DFT results

According to r²SCAN, CaRhIn$_4$ (space group Pmma, #51) has an unscreened plasma energy of the conduction electrons of 3.67 eV, a lowest principal unscreened plasma frequency of 3.10 eV, an energy of the lowest plasmon mode of 12.33 eV, a negative of the ratio of the real to the imaginary part of the permittivity at 633 nm of 0.15, a solar absorptance at zero transmittance of 40 % and a daylight transmittance of a 10 nm film of 15 %.
According to r²SCAN, Ag$_2$Ru$_2$O$_7$ (space group C2/m, #12) has a K$_0$ of 69 GPa.
At the r²SCAN level, Cs3B6H12S4Br (space group P63mc) shows a maximum Pockels coefficient r$_{max}$ of 0.46 pm/V, a max. electro-optic FOM (n³r) of 2.30 pm/V and a largest electro-optic n³r normalised to the permittivity along the field of 0.44 pm/V.
At the r²SCAN level, Bi2O2(SO4) (space group C2/c) shows a magnitude of C$_Q$(S) of 0.256 MHz and a highest S NQR frequency of 0.138 MHz.
At the r²SCAN level, the 99Ru Mössbauer spectrum of Sc2Ru12P7 (space group P-6) shows a mean IS (vs. metallic Ru) of -0.41 mm/s.
According to r²SCAN, Sr$_4$Br$_3$Cl$_5$ (space group Pm, #6) (applied [100]–[010] shear of +3.6%) has a lowest optical phonon frequency at Γ (imaginary shown as negative) of 30.73 cm-1, an orientationally averaged electronic relative permittivity ε$_r$,∞ of 2.760 and a polarization-averaged long-wavelength refractive index of 1.661.
At the r²SCAN+rVV10 level, melt-quenched amorphous S$_{65}$Ga$_{30}$As$_5$ (remark: a learned potential made the glass; this method failed its lab check; its conductivities tend to be low) shows a k$_{AF}$ (T = 600 K) of 0.258 W/m-K.
According to HSEsol, NbRh$_3$Ga$_2$ (space group P4/mmm, #123) has a lowest optical phonon frequency at Γ (imaginary shown as negative) of 99.28 cm-1.
According to r²SCAN, LaRh$_2$AsP (space group P4/nmm, #129) has an interband contribution to ε$_2$ at 0.5 eV of 62, an interband contribution to ε$_2$ at 0.75 eV of 39, an interband contribution to ε$_2$ at 1 eV of 27, an interband contribution to ε$_2$ at 1.25 eV of 23, an interband contribution to ε$_2$ at 1.5 eV of 19 and an interband contribution to ε$_2$ at 2 eV of 14.
At the HSE06 level, a Ge dopant on a La site ($\mathrm{Ge_{La}}$) in melt-quenched amorphous La$_{0.2}$Al$_{0.2}$O$_{0.6}$ (site average) (remark: this method failed its lab check; a learned potential made the glass) shows an effective U for charge state 0 of -1.31 eV.
According to r²SCAN, FeSeS (space group P2$_1$/c, #14) has a constant-volume specific heat (Cv, 298 K) of 0.387 J g⁻¹ K⁻¹.
According to HSE06, Ag$_2$HgGeSSe$_3$ (space group Cm, #8) (+0.5% equibiaxial strain in (001)) has a theoretical energy band gap of 0.74 eV.
According to r²SCAN, Y$_4$Au$_2$In$_5$ (space group P2/m, #10) has a G-modulus of 34.5 GPa, a Young's modulus (Y) of 88.6 GPa, a Poisson's ratio of 0.28, a crystal density of 8.02 g/cm^3, a bulk modulus B of 65.4 GPa and an elastic anisotropy index Aᵁ of 0.86.
According to HSE06, tetragonal CeRu₂As₂ (space group I4/mmm, No. 139) (+2% biaxial strain in the (001) plane) has a density of states within about 0.2 eV of the Fermi energy of 0.282 states/eV per atom, a degree of spin polarisation around E$_F$ of -0.25 % and a largest single-site spin moment (m$_{max}$) of 0.958 Bohr magnetons.
According to r²SCAN+U+rVV10, CsCeCo$_2$Br$_8$ (space group R-3, #148) has a m*$_{DOS}$ (electrons) of 26 m_0, a CB effective density of states at 300 K of 3.3e+21 per cm³, an energy offset of the next same-spin conduction band of 0.00 eV, an energy of the opposite-spin conduction band minimum above the CBM of 0.44 eV, a hole DOS mass m$_{dh}$ of 21 m_0 and a N$_V$ (300 K) of 2.5e+21 per cm³.
According to r²SCAN, Mg$_2$Au$_5$Ga (space group Pbam, #55) has an interband contribution to ε$_2$ at 3 eV of 5.8 and an interband contribution to ε$_2$ at 5 eV of 3.7.
At the BEEF-vdW level, a Ga$_3$AlP$_2$Sb$_2$(11-20) slab (space group R3m, #160) (4.1 Å thick layer) shows a VBM depth below vacuum of 5.52 eV.
At the r²SCAN+rVV10 level, CaIr$_4$Sn$_2$Sb$_{10}$ (space group P1, #1) shows a G-modulus of 62 GPa and a Young's modulus (Y) of 156 GPa.
According to r²SCAN with HSE06 band edges, a film of Sc on CdS(10-10) (remark: this method failed a lab check: a barrier's change between two contacts on one III–V crystal; this method failed a lab check: a barrier's change between two nitrides or other such compounds on Si or Ge) has an n-type Schottky barrier of -0.09 eV and a p-type Schottky barrier of 2.25 eV.
According to r²SCAN+rVV10, P42/mnm CoF2(100) on Pnma YFeO3(001) has a work of separation of 2.13 J/m², a minimum interfacial distance of 1.91 angstrom and an interface dipole of 1.69 eV.
According to r²SCAN, CaC$_2$ (calcium carbide) (space group Immm, #71) has a hydrostatic pressure coefficient of the energy gap of -49.3 meV/GPa, a theoretical volume deformation potential of the band gap a$_V$ of 3.01 eV, a theoretical dE_g^dir/d ln V of 3.19 eV and a bulk modulus B of 61.1 GPa. In experiments on CaC2 (CaC2-I, tetragonal, I4/mmm), the bulk modulus is 62 GPa (powder, in situ high-pressure XRD).
At the SevenNet-0 (machine-learned potential) level, LiYbRhSb (space group F-43m) shows a longitudinal wave speed c$_L$ in a polycrystal of 3.692 km/s, a transverse acoustic velocity v$_T$ in polycrystalline form of 1.799 km/s and a Debye temperature (elastic) of 229.1 K.
At the GAM level, YGa2 (space group I41/amd) shows a V/N of 21.4 Å³/atom. Experimentally, YGa2 (P6/mmm) has a volume of 21.10 Å³/atom (diffraction).
According to r²SCAN, TiTaPb (space group P4/nmm, #129) has a crystal density of 10.97 g/cm^3, a formation energy with respect to competing phases of 125 meV atom⁻¹, a cohesive energy (E$_{coh}$) of 5.08 eV per atom and a total DOS at the Fermi energy of 1.01 per eV per atom.